Experiment gives O2S (Aea2) a volume of 18.45 Å³/atom (143 K, diffraction). Within r2SCAN+D3(BJ), O2S (#141) is found to have a volume of 10.7 Å³ per atom.
Be2Mg3Se2Te3 (R3m) (-1% biaxial strain in the (0001) plane) was studied in DFT-PBEsol, where its volume equals 25.6 Å³ per atom.
In experiments on Ge3O11Pb5 (P3), the volume is 16.76 Å³/atom (diffraction). Ge3O11Pb5 (#143) was studied in LAK, where its volume equals 18.0 Å³ per atom.
Li3IBr2 (Imm2) was studied in r2SCAN+rVV10, where its volume equals 26.8 Å³ per atom.
Within r2SCAN+rVV10, BiNbSb2Te6 (#1) is found to have a volume of 31.9 Å³ per atom.
C2Nb2SiW (#194) was studied in SCAN+rVV10, where its volume equals 12.5 Å³ per atom.
Measurements on CaAgP (P-62m) find a volume of 19.93 Å³/atom (diffraction). CaAgP (P63/mmc) was studied in DFT (LDA), where its volume equals 19.7 Å³ per atom.
Au5Mg6 (#71) was studied in DFT-r2SCAN, where its volume equals 18.6 Å³ per atom.
YRuGeSi2 (Fmm2) was studied in DFT-r2SCAN, where its volume equals 17.6 Å³ per atom.
Within r2SCAN+D3(BJ), CdBe3S3Se (Pmm2) is found to have a volume of 17.2 Å³ per atom.
Experimentally, LiSbSr (Pnma) has a volume of 27.29 Å³/atom (diffraction). LiSbSr (#62) was studied in r2SCAN+rVV10, where its volume equals 27.1 Å³ per atom.
Cs2Pb2Te3 (#15) was studied in r2SCAN+rVV10, where its volume equals 42.6 Å³ per atom.
Cs2ReI5Br (I4mm) was studied in r2SCAN+rVV10, where its volume equals 40.1 Å³ per atom.
Within SCAN, Al3Hf2Ta2 (#191) is found to have a volume of 17.3 Å³ per atom.
Co4GeSi (#26) was studied in DFT-HSE06 (remark: doubtful: the cell isn't fully relaxed), where its volume equals 11.8 Å³ per atom.
Within r2SCANh, Ga16Al15Si2As31 (R3m) is found to have a volume of 22.6 Å³ per atom.
BaF6PbSr (#44) (+2% strain applied along the [100] axis) was studied in DFT-PBEsol, where its volume equals 17.6 Å³ per atom.
In2Pd4Zr3 (#164) was studied in DFT-r2SCAN, where its volume equals 18.3 Å³ per atom.
Within r2SCAN+D3(BJ)-ATM+SOC, AsGa2O8Ta (#65) (-2.4% equibiaxial strain in (010)) is found to have a volume of 9.8 Å³ per atom.
Within DFT-r2SCAN, Ba2O6PrRu (#225) is found to have a volume of 15.7 Å³ per atom.
Within DFT-r2SCAN, Al3GaInP6Sc (#143) is found to have a volume of 22.2 Å³ per atom.
MgIn2Br3Cl (Immm) was studied in r2SCAN+rVV10, where its volume equals 29.9 Å³ per atom.
AlGa2Mo (#139) was studied in r2SCAN+SOC, where its volume equals 14.8 Å³ per atom.
RhV4 (#12) was studied in DFT-r2SCAN, where its volume equals 13.2 Å³ per atom.
Experimentally, Th(C2O4)2·2H2O (C2/c) has a volume of 11.32 Å³/atom (296 K, diffraction). Th(C2O4)2·2H2O (#15) was studied in r2SCAN+rVV10, where its volume equals 10.9 Å³ per atom.
Within DFT-r2SCAN, Co8Ga4GeSc18Si (#123) is found to have a volume of 17.8 Å³ per atom.
Within DFT-r2SCAN, Au5Mg4Sn (#123) is found to have a volume of 18.3 Å³ per atom.
Within PET-MAD-S 1.6 (machine-learned potential), Ag5F4I (I4/m) (+1.5% biaxial strain in the (001) plane) is found to have a volume of 17.7 Å³ per atom.
Experiment gives Bi2Se2Te (R-3m) a volume of 29.43 Å³/atom (diffraction). Bi2Se2Te (Pm) was studied in HSE06+D3(BJ), where its volume equals 29.0 Å³ per atom.
Within SevenNet-l3i5 (machine-learned potential), Ga3N2As (R3) (at 4.5 GPa) is found to have a volume of 14.5 Å³ per atom.
Li2Nb6O30Ti7 (#143) was studied in DFT-r2SCAN, where its volume equals 11.8 Å³ per atom.
Within DFT-r2SCAN, Th2HfO6 (P21/c) is found to have a volume of 13.9 Å³ per atom.